Formula & Space group & Functional & Electronic heat capacity coefficient γ [mJ/(mol K²)] & experimental value \\
\hline
Zr2Co & I4/mcm & PBEsol+DMFT & 8.970 & Sommerfeld coefficient 27.99 mJ/(mol K²) (at a low temperature, by calorimetry) \\
Hf₄Mn₂Fe₃Co₃ & #166 & PBEsol+DMFT & 107.26 & - \\